First-principles data

* LiMn2CuP2 (space group P-4m2): r2SCAN volumetric mass density 4.43 g/cm^3, energy above the convex hull of competing phases 14 meV/atom, E_coh per atom 3.67 eV per atom
* α-zirconium (space group P6_3/mmc), at 4.5 GPa: PBE softest optical mode frequency at q = 0 (negative if unstable) 66.90 cm⁻¹
* BiB2O4F (space group Cm): HSE06 calculated band gap 5.35 eV [observed: BiB2O4F (P32): band gap = 4.43 eV (powder, 295 K, UV-Vis diffuse reflectance)]
* NaLaSiSe4 (space group I-4): r2SCAN+rVV10 volumetric mass density 4.62 g/cm^3, energy above the convex hull of competing phases 78 meV/atom, E_coh per atom 4.33 eV per atom